ferroelectric orthorhombic HfO2, O interstitial next to a Ti-for-Hf substitution by DFT-r2SCAN (remark: Ti_Hf–O_i(-6) may not be converged) -> metastable trap level E_t − E_v (-5/-6) 5.00 eV
Ca2NAt [R-3m] by r²SCAN + SOC -> spin-splitting energy ΔE (VB) 0.00 meV, α (VB spin splitting) 0.00 eV Å, spin splitting Δ_CB 0.00 meV, conduction-band spin-splitting coefficient α 0.00 eV Å
Gd3UO4Br4 [Amm2] by r²SCAN+rVV10 -> E_hull 1 meV/atom, cohesive energy 6.11 eV/atom, mass density 7.49 g/cm^3, DFT+SOC formation energy -3.079 eV/atom
Rb4NaH5 [R-3m] by DFT-HSE06 -> calculated minimum direct band gap 3.94 eV, calculated band gap with SOC 3.88 eV
Hf2MgC [No. 194], Cd-for-Mg substitution, site fraction 1/8 by DFT-PBEsol -> average DOS within approximately ±0.4 eV of the Fermi level 0.637 states/eV per atom
Y5Au [C2/m] by DFT-r2SCAN -> density of states at the Fermi energy 0.91 per eV per atom
reedmergnerite (NaSi3BO8) by vdW-DF2 -> lattice constant a 6.914 Å, cell length b 7.298 Å, c-axis lattice parameter 7.544 Å, α 115.65 deg, β 100.67 deg, unit-cell parameter γ 106.83 deg [experiment: a = 7.839, b = 12.373, c = 6.807 Å (triclinic feldspar, B ordered in T1o, single crystal, 300 K, C-1 setting, single-crystal X-ray diffraction, on the paper's own axes)]
Al3BP3As [No. 25], -1.5% isotropic strain within the (001) plane by optB86b-vdW -> calculated band gap 0.48 eV
Ga2SiTe [No. 122], temperature: 300 by Boltzmann equation in r²SCAN+rVV10 -> average κ_L at 300 K (BTE, r2SCAN) 12.26 W m-1 K-1, lowest principal lattice thermal conductivity at 300 K from the phonon Boltzmann equation with r2SCAN force constants 11.25 W m-1 K-1, κ_L,max/κ_L,min at 300 K (r2SCAN, BTE) 1.13, mean relative spectral width of the phonon modes at 300 K from Boltzmann transport theory at the r²SCAN level 0.59 %, proportion of κ_L due to wave-like phonon tunnelling at 300 K (Boltzmann equation, r2SCAN) 0.97 %
Ni4Ta2O9 [P-3c1] by r²SCAN+U -> conduction-band density-of-states effective mass 11 m_0, effective DOS N_c (T = 300 K) 9.3e+20 per cm³, separation between the lowest conduction band and the next one of the same spin 0.00 eV, valence-band hole effective mass 7.0 m_0, density of states effective mass of holes 7.9 m_0, effective density of states in the valence band at 300 K 5.6e+20 per cm³
glassy hafnium lanthanum aluminum lutetium oxynitride (La/(Hf+La+Al+Lu) = 0.27, Al/(Hf+La+Al+Lu) = 0.2, Lu/(Hf+La+Al+Lu) = 0.17, N/(N+O) = 0.11) by DFT-r2SCAN (remark: a learned potential made the glass) -> static dielectric constant 18.386
CaP4O11 [P21/c] by DFT-r2SCAN -> a-axis hole effective mass 49 m_0